## MnP-type nickel monosilicide (NiSi) (Pnma)
PBEsol+DMFT results
electronic specific heat coefficient Cel/T: 1.176 mJ/(mol K²)
measured: Sommerfeld coefficient = 1.73 mJ/(mol K²)

## Y4Ru2Ag (R-3m), (0001) surface, 7.7 Å film
PBEsol+DMFT results
electronic specific heat coefficient Cel/T: 9.737 mJ/(mol K²)

## Sc12Ni6Bi (Im-3)
r²SCAN results
distance to the convex hull: 8 meV per atom
cohesive energy (E_coh): 4.55 eV/atom
DOS at EF: 1.05 per eV per atom
unenhanced Sommerfeld coefficient γ: 46.9 mJ/(mol K²)
ρ: 4.92 g/cm3
ΔHf (incl. SOC): -0.409 eV/atom

## RbK(BH4)2 (R-3m)
r²SCAN results
heat capacity at constant volume (50 K): 40 J/(mol K)
heat capacity at constant volume (100 K): 79 J/(mol K)
heat capacity at constant volume (200 K): 122 J/(mol K)
heat capacity at constant volume (298 K): 144 J/(mol K)
heat capacity at constant volume (600 K): 198 J/(mol K)
heat capacity at constant volume (1000 K): 241 J/(mol K)